Simulation summary

indium manganite (MnInO3) (P6$_3$cm) by r²SCAN+U => S$_{vib}$ at 50 K 5.5 J/(mol K), S$_{vib}$ at 100 K 22.5 J/(mol K), S$_{vib}$ at 200 K 61.5 J/(mol K), S$_{vib}$ at 298 K 96.0 J/(mol K), S$_{vib}$ at 600 K 171.5 J/(mol K), S$_{vib}$ at 1000 K 232.5 J/(mol K)
calcium peroxide (CaO2) (C2/c) by r²SCAN, quasi-harmonic to first order, at constant pressure, with the electrons' part, if any => heat capacity at constant pressure at 300 K (r2SCAN) 60.9 J/(mol K)
Ru$_4$CoAu$_4$ (I4/mmm) by PBEsol+DMFT => electronic heat capacity coefficient 86.472 mJ/(mol K²)
K$_3$Cu$_2$F$_7$ (I4/mmm) by r²SCAN => E above hull 20 meV per atom, cohesive energy per atom 3.84 eV/atom, electronic density of states at the Fermi level N(E$_F$) 0.16 per eV per atom, unrenormalized Sommerfeld coefficient γ$_0$ 4.4 mJ/(mol K²), theoretical density 3.68 g cm⁻³
Sb$_{32}$Se$_{68}$ glass by r²SCAN+rVV10 => vibrational entropy S$_{vib}$ at 300 K 5.42 k_B per atom, zero point energy E$_{ZP}$ 22.0 meV per atom
Cu$_4$O(PO$_4$)$_2$ (Pnma) by r²SCAN => S$_{vib}$ at 50 K 21 J/(mol K), S$_{vib}$ at 100 K 75 J/(mol K), S$_{vib}$ at 200 K 184 J/(mol K), S$_{vib}$ at 298 K 278 J/(mol K), S$_{vib}$ at 600 K 488 J/(mol K), S$_{vib}$ at 1000 K 663 J/(mol K)
Ca$_2$RhO$_4$ (I4$_1$/acd) by r²SCAN => E above hull 48 meV per atom, cohesive energy per atom 5.24 eV/atom, electronic density of states at the Fermi level N(E$_F$) 0.41 per eV per atom, unrenormalized Sommerfeld coefficient γ$_0$ 6.79 mJ/(mol K²), theoretical density 4.74 g cm⁻³
NiPd$_3$Cu$_4$ (Immm) by r²SCAN => E above hull 92 meV per atom, cohesive energy per atom 4.08 eV/atom, electronic density of states at the Fermi level N(E$_F$) 0.63 per eV per atom, unrenormalized Sommerfeld coefficient γ$_0$ 11.92 mJ/(mol K²), theoretical density 10.28 g cm⁻³
ZrPdSi (P63mc) by PBEsol+DMFT => electronic heat capacity coefficient 2.103 mJ/(mol K²)
BaYCuNiO$_5$ (P4mm) by PBEsol+DMFT => electronic heat capacity coefficient 32.553 mJ/(mol K²)
MnNiSi4 (P4/mmm) by PBEsol+DMFT => electronic heat capacity coefficient 9.216 mJ/(mol K²)
Ti3PtN (Imma) by r²SCAN => E above hull 0.0 meV per atom, cohesive energy per atom 6.26 eV/atom, electronic density of states at the Fermi level N(E$_F$) 0.55 per eV per atom, unrenormalized Sommerfeld coefficient γ$_0$ 6.45 mJ/(mol K²), theoretical density 8.59 g cm⁻³, formation energy per atom including spin-orbit coupling -1.361 eV/atom
AlV$_3$O$_9$ (C2/c) by r²SCAN => isochoric heat capacity C$_V$ at T = 50 K 36 J/(mol K), isochoric heat capacity C$_V$ at T = 100 K 94 J/(mol K), isochoric heat capacity C$_V$ at T = 200 K 179 J/(mol K), isochoric heat capacity C$_V$ at T = 298 K 228 J/(mol K), isochoric heat capacity C$_V$ at T = 600 K 289 J/(mol K), isochoric heat capacity C$_V$ at T = 1000 K 309 J/(mol K)
SrCr6Ge6 (Amm2) by r²SCAN => E above hull 40 meV per atom, cohesive energy per atom 3.64 eV/atom, electronic density of states at the Fermi level N(E$_F$) 0.31 per eV per atom, unrenormalized Sommerfeld coefficient γ$_0$ 9.5 mJ/(mol K²), theoretical density 6.42 g cm⁻³
Sc$_4$TiIn$_5$ (P4/mmm) by r²SCAN => E above hull 10 meV per atom, cohesive energy per atom 3.77 eV/atom, electronic density of states at the Fermi level N(E$_F$) 0.49 per eV per atom, unrenormalized Sommerfeld coefficient γ$_0$ 11.5 mJ/(mol K²), theoretical density 6.16 g cm⁻³
Y$_2$PdAg$_6$ (C2/m) by r²SCAN => E above hull 68 meV per atom, cohesive energy per atom 3.56 eV/atom, electronic density of states at the Fermi level N(E$_F$) 0.38 per eV per atom, unrenormalized Sommerfeld coefficient γ$_0$ 8.01 mJ/(mol K²), theoretical density 8.85 g cm⁻³
Sc$_{12}$Fe$_6$Bi (Im$\bar{3}$) by r²SCAN => E above hull 99 meV per atom, cohesive energy per atom 4.22 eV/atom, electronic density of states at the Fermi level N(E$_F$) 0.94 per eV per atom, unrenormalized Sommerfeld coefficient γ$_0$ 42.2 mJ/(mol K²), theoretical density 4.73 g cm⁻³, formation energy per atom including spin-orbit coupling -0.078 eV/atom
W$_2$TiTe$_6$ (P$\bar{6}$m2) by PBEsol+DMFT => electronic heat capacity coefficient 5.481 mJ/(mol K²)
NaZr$_3$Te$_6$ (P$\bar{3}$m1) by r²SCAN+rVV10 => E above hull 2 meV per atom, cohesive energy per atom 4.50 eV/atom, electronic density of states at the Fermi level N(E$_F$) 0.35 per eV per atom, unrenormalized Sommerfeld coefficient γ$_0$ 8.2 mJ/(mol K²), theoretical density 5.96 g cm⁻³, formation energy per atom including spin-orbit coupling -1.079 eV/atom
half-Heusler HoNiBi by r²SCAN => isochoric heat capacity C$_V$ at T = 50 K 30.9 J/(mol K), isochoric heat capacity C$_V$ at T = 100 K 57.3 J/(mol K), isochoric heat capacity C$_V$ at T = 200 K 69.9 J/(mol K), isochoric heat capacity C$_V$ at T = 298 K 72.6 J/(mol K), isochoric heat capacity C$_V$ at T = 600 K 74.1 J/(mol K), isochoric heat capacity C$_V$ at T = 1000 K 74.7 J/(mol K)
Zr$_3$Ag (Fm$\bar{3}$m) by a learned potential, harmonic, at constant volume, without any electrons' part, on a structure that the potential relaxed and DFT didn't => harmonic phonon heat capacity at 298 K calculated with a machine-learned potential 96.8 J/(mol K)
CaFeIrGe$_2$ (I$\bar{4}$m2), +1.5% biaxial strain in (100), no Poisson relaxation by PBEsol+DMFT => electronic heat capacity coefficient 28.125 mJ/(mol K²)
LaZnGa$_3$ (I$\bar{4}$m2) by r²SCAN => E above hull 0.0 meV per atom, cohesive energy per atom 3.37 eV/atom, electronic density of states at the Fermi level N(E$_F$) 0.21 per eV per atom, unrenormalized Sommerfeld coefficient γ$_0$ 2.45 mJ/(mol K²), theoretical density 6.93 g cm⁻³
LaIrSi (P2$_1$3) by r²SCAN => Eliashberg coupling constant λ 0.33, share of the total EPC constant due to the three lowest-frequency phonon branches 22 %, superconducting T$_c$ 0.00 K, superconducting Tc from anisotropic theory 0.00 K, electronic specific heat coefficient γ including electron-phonon enhancement 2.8 mJ/(K² mol of formula units), spin-summed Fermi-level DOS 0.29 per eV per atom [measured: superconducting temperature 2.3 K (LaIrSi (ZrOS) type), Sommerfeld coefficient 2.799 mJ/(mol K²) (at a low temperature, from the heat capacity, on a polycrystal)]